{"formula": "C3H5F6FeN4O3P", "sg": "P-1", "xc": "r2SCAN+rVV10", "C–H nearest-neighbor distance [Å]": 1.09, "O–N nearest-neighbor distance [Å]": 1.14, "C–N nearest-neighbor distance [Å]": 1.15, "P–F nearest-neighbor distance [Å]": 1.62, "Fe–N nearest-neighbor distance [Å]": 1.66}
{"formula": "Ca3AsN", "sg": "Pnma", "xc": "DFT-r2SCAN", "avg. Bader vol. (Ca) [Å³]": 14.1, "avg. Bader vol. (As) [Å³]": 44.8, "avg. Bader vol. (N) [Å³]": 19.5}
{"formula": "ZnV3O8", "sg": "Iba2", "case": "at 300 K", "xc": "r2SCAN+U", "a-axis κ_ph within one 100 nm crystallite [W m-1 K-1]": 1.6, "b-axis lattice thermal conductivity of a single 100 nm grain [W m-1 K-1]": 1.6, "κ_L along c in a single 100 nm grain [W m-1 K-1]": 2.0}
{"formula": "double perovskite Ba2CaO6Te", "case": "at T = 300 K", "xc": "DFT-r2SCAN", "cubic anharmonic force as a percentage of the harmonic force at classical thermal displacements": 14, "percentage of the inverse lifetime of heat-carrying phonons due to four-phonon collisions": 31, "coherences' conductivity κ_C as a percentage of total lattice thermal conductivity": 6}
{"formula": "Ca2Cu4P5Pd2", "sg": "I4/mmm", "xc": "DFT-r2SCAN", "Ca-3d N(E_F) per eV per Ca atom": 0.15, "Pd-4d N(E_F) per eV per Pd atom": 0.33, "Cu-3d N(E_F) per eV per Cu atom": 0.12, "P-3p N(E_F) per eV per P atom": 0.30}
{"formula": "RbAcVS4", "sg": "P21/m", "xc": "r2SCAN+rVV10 shifted to the HSE06 gap", "RI at 589 nm (vibration direction 37° from b)": 2.18, "index of refraction at 589 nm for light polarized 40° from the c-axis": 2.24, "refractive index at 589 nm in a direction 3° from the a axis": 3.05}
{"formula": "GaSiF5", "sg": "Immm", "xc": "DFT-r2SCAN", "energy above the convex hull [meV per atom]": 131, "cohesive energy per atom [eV/atom]": 4.54, "D_calc [g/cm^3]": 2.95}
{"formula": "Au3Sr2Zn5", "sg": "Ibam", "xc": "DFT-r2SCAN", "heat of formation [eV/atom]": -0.5}
{"formula": "CdF2OPb", "sg": "Cmcm", "xc": "r2SCAN+rVV10", "m_e* along b [mₑ]": 0.35, "m_e* along a [mₑ]": 0.41, "electron effective mass along c [mₑ]": 0.48}
{"formula": "WRu7", "sg": "P-6m2", "case": "(10-10) surface", "xc": "DFT-r2SCAN", "surface formation energy [J/m2]": 3.0}
{"formula": "P4/nmm SrHBr(001) on I-42d AgInTe2(001)", "xc": "r2SCAN+rVV10 with HSE06 band edges", "valence band offset (film relative to the substrate) [eV]": -1.14, "conduction band offset (film relative to the substrate) [eV]": 2.83}
{"formula": "HLiPd", "sg": "P4/mmm", "xc": "DFT-r2SCAN", "average Li Bader charge [e]": 0.86, "average Pd Bader charge [e]": -0.62, "average H Bader charge [e]": -0.24}
{"formula": "Co2TaZr", "sg": "Amm2", "xc": "DFT-r2SCAN", "heat of formation [eV/atom]": -0.2}
{"formula": "Pd8AlSb2", "sg": "C2/m", "xc": "DFT-r2SCAN", "imaginary part of the interband dielectric function at 3 eV": 9.4, "imaginary part of the interband dielectric function at 5 eV": 6.3}
{"formula": "CoFeMn6Ni4", "sg": "I4/mmm", "xc": "DFT-PBEsol", "heat of formation [eV/atom]": 0.1}
{"formula": "Yb7Ni4InGe12", "sg": "P4/m", "xc": "DFT-r2SCAN", "In 5s electron count per atom (filled states)": 0.9, "centroid of the occupied In 5s PDOS (E_F = 0) [eV]": -5.80, "In 5p electron count per atom (filled states)": 1.9, "centroid of the occupied In 5p PDOS (E_F = 0) [eV]": -2.70, "Ge 4s electron count per atom (filled states)": 1.3, "centroid of the occupied Ge 4s PDOS (E_F = 0) [eV]": -8.70}
{"formula": "Y4PdPSe2", "sg": "P2/m", "xc": "DFT-r2SCAN", "average interband contribution to Im(ε) in the 800–2500 nm range": 20}
{"formula": "Ca3O12Te2Zn3", "sg": "Ia-3d", "case": "at T = 600 K", "xc": "DFT-r2SCAN", "median mean free path Λ of thermal energy carriers [nm]": 30, "v_median of heat-carrying phonons [km s⁻¹]": 3.2, "median τ_ph (heat carriers) [ps]": 8.6}
{"formula": "Ti4CrAlN2", "sg": "P-6m2", "xc": "vdW-DF-C09", "magnetization M [μB/atom]": 0.3}
{"formula": "Pnma CuSbS2(001) on P21/c SrNb2O6(011)", "xc": "r2SCAN+rVV10 with HSE06 band edges", "valence band offset (film relative to the substrate) [eV]": 1.36, "conduction band offset (film relative to the substrate) [eV]": -1.51}
{"formula": "ordered Al0.6Ga0.4N", "sg": "I-4m2", "xc": "DFT-PBEsol", "mean atomic volume [A^3/atom]": 11}
{"formula": "B6Cr2Sm", "sg": "Immm", "xc": "DFT-r2SCAN", "remark": "4f moments left out", "volume dependence of the magnetic moment, ∂ln m/∂ln V": 5.75, "K [GPa]": 202}
{"formula": "Au2CaSn2Sr", "sg": "P-3m1", "xc": "DFT-PBEsol", "mean atomic volume [A^3/atom]": 25}
{"formula": "(110)-oriented orthorhombic perovskite gadolinium orthogallate surface", "case": "terminated by O over half a plane of O and Gd", "xc": "DFT-r2SCAN", "surface formation energy [J/m2]": 1.6}
{"formula": "KNaO", "sg": "P4/nmm", "case": "electrons", "xc": "HSE06 + SOC", "Seebeck coefficient at 600 K and a carrier concentration of 1e+18 cm⁻³ [μV K⁻¹]": -460, "Seebeck coefficient at 600 K and a carrier concentration of 1e+19 cm⁻³ [μV K⁻¹]": -265, "Seebeck coefficient at 600 K and a carrier concentration of 1e+20 cm⁻³ [μV K⁻¹]": -101}
{"formula": "AgMoO8S2", "sg": "C2/m", "xc": "r2SCAN+U", "elastic stiffness constant C46 [GPa]": -5.7}
{"formula": "Ni3In", "sg": "P63/mmc", "case": "-0.8% uniaxial strain along [1-100]", "xc": "rev-vdW-DF2", "DOS within ~0.2 eV of E_F [states/eV per atom]": 1.120, "spin polarisation of the electronic states near the Fermi level [%]": -40.04, "largest single-site spin moment (m_max) [Bohr magnetons]": 0.187}
{"formula": "Nd10S19", "sg": "P42/n", "xc": "DFT-r2SCAN", "elastic stiffness constant C16 [GPa]": -6.9}
{"formula": "BiCs3Nb2O9", "sg": "P-3m1", "xc": "vdW-DF3-opt1", "remark": "doubtful: the gap is so narrow that the bands may be inverted", "m_e* [mₑ]": 0.34}
{"formula": "Mg3MnO4", "sg": "Cmmm", "xc": "r2SCAN+U", "heat of formation [eV/atom]": -2.8}
{"formula": "O4TaV", "sg": "P2/c", "case": "at T = 300 K", "xc": "r2SCAN+U", "ω at 50% κ_ph accumulation (100 nm grains) [cm^-1]": 99, "ω at 90% κ_ph accumulation (100 nm grains) [cm^-1]": 312}
{"formula": "orthorhombic SiAs2", "sg": "Pbam", "xc": "r2SCAN+rVV10", "heat of formation [eV/atom]": -0.1, "measured": "formation enthalpy = -11.1 kJ/mol (298 K, direct synthesis drop calorimetry)"}